GeTiN<sub>2</sub>O (I4mm); SevenNet-0 (machine-learned potential) (remark: without LO-TO splitting); ω<sub>max</sub>(Γ) 802 cm^-1
GeHgSe2 (R3m); LDA (remark: without LO-TO splitting); ω<sub>max</sub>(Γ) 254 cm^-1
Na<sub>2</sub>CdSnS<sub>4</sub> (I-4); r2SCAN (remark: without LO-TO splitting); ω<sub>max</sub>(Γ) 349 cm^-1
IrIn<sub>6</sub> (P4/mmm), -1.5% (110) biaxial strain; PET-MAD-S 1.6 (machine-learned potential) (remark: without LO-TO splitting); ω<sub>max</sub>(Γ) 171 cm^-1
ZrMo<sub>2</sub>O<sub>8</sub> (zirconium molybdate) (C2/m), sheared by +1.12% between the [100] and [010] axes; HSE06+D3(BJ) (remark: without LO-TO splitting); ω<sub>max</sub>(Γ) 1045 cm^-1
K<sub>5</sub>ScO<sub>4</sub> (Pmmn); r2SCAN (remark: without LO-TO splitting); ω<sub>max</sub>(Γ) 571 cm^-1
NaCa2Al2(PO4)2(OH)F4·2H2O (P21/m); r2SCAN (remark: without LO-TO splitting); ω<sub>max</sub>(Γ) 3478 cm^-1
NiZrF<sub>6</sub> (R-3); SevenNet-0 (machine-learned potential) (remark: without LO-TO splitting); ω<sub>max</sub>(Γ) 612 cm^-1
MgPd<sub>2</sub>Ag (Fm-3m); EAM (force field) (remark: without LO-TO splitting); ω<sub>max</sub>(Γ) 312 cm^-1
Ag<sub>6</sub>ZnF<sub>8</sub> (R-3); r2SCAN (remark: without LO-TO splitting); ω<sub>max</sub>(Γ) 424 cm^-1
chalcopyrite silver indium telluride, 0.5 GPa; HISS (remark: without LO-TO splitting); ω<sub>max</sub>(Γ) 175 cm^-1 [measured: AgInTe2 (I-42d) at ambient pressure: highest zone-centre phonon 168 cm⁻¹ (far-infrared reflectivity)]
GdTaO<sub>4</sub> (gadolinium tantalate) (P2<sub>1</sub>/c); r2SCAN (remark: without LO-TO splitting); ω<sub>max</sub>(Γ) 864 cm^-1
Pt2Ni2CuRu3 (Fmmm), +2% biaxial strain in the (001) plane; PET-MAD-S 1.6 (machine-learned potential) (remark: without LO-TO splitting); ω<sub>max</sub>(Γ) 253 cm^-1
Cs2PdC2 (P-3m1); r2SCAN (remark: without LO-TO splitting); ω<sub>max</sub>(Γ) 1861 cm^-1 [measured: highest zone-centre phonon 1841 cm⁻¹ (powder, Raman)]
Al<sub>3</sub>In<sub>2</sub>N<sub>5</sub> (Immm), cell parameters taken from Sc<sub>3</sub>In<sub>2</sub>N<sub>5</sub>; PBEsol (remark: without LO-TO splitting); ω<sub>max</sub>(Γ) 600 cm^-1
V<sub>2</sub>WIn (P4/mmm), cell parameters taken from Ti<sub>2</sub>WIn; HISS (remark: doubtful; without LO-TO splitting); ω<sub>max</sub>(Γ) 296 cm^-1
Ba<sub>2</sub>PbTiO<sub>6</sub> (Fm-3m), +2% (001) biaxial strain; PBEsol (remark: without LO-TO splitting); ω<sub>max</sub>(Γ) 706 cm^-1
SrZrBi<sub>2</sub>O<sub>8</sub> (C2/m); PBEsol (remark: doubtful: it relaxed to a cell whose proportions differ from the given one's by over 8%; without LO-TO splitting); ω<sub>max</sub>(Γ) 695 cm^-1
NaZr<sub>2</sub>PTe<sub>2</sub> (R-3m); PBEsol (remark: without LO-TO splitting); ω<sub>max</sub>(Γ) 365 cm^-1
BaSb2B2O7 (R32); r2SCAN (remark: without LO-TO splitting); ω<sub>max</sub>(Γ) 1008 cm^-1
Sr<sub>3</sub>Ga<sub>2</sub>As<sub>4</sub> (C2/c); r2SCAN+rVV10 (remark: without LO-TO splitting); ω<sub>max</sub>(Γ) 243 cm^-1
Cs<sub>2</sub>Th(AsO<sub>4</sub>)<sub>2</sub> (I4<sub>1</sub>/amd); r2SCAN (remark: has imaginary modes; without LO-TO splitting); ω<sub>max</sub>(Γ) 915 cm^-1
RbNa5As2 (P3m1); MACE-MPA-0 (machine-learned potential) (remark: without LO-TO splitting); ω<sub>max</sub>(Γ) 206 cm^-1
ZnPbTe<sub>2</sub> (P4/mmm); PET-OMAD-S (machine-learned potential) (remark: without LO-TO splitting); ω<sub>max</sub>(Γ) 115 cm^-1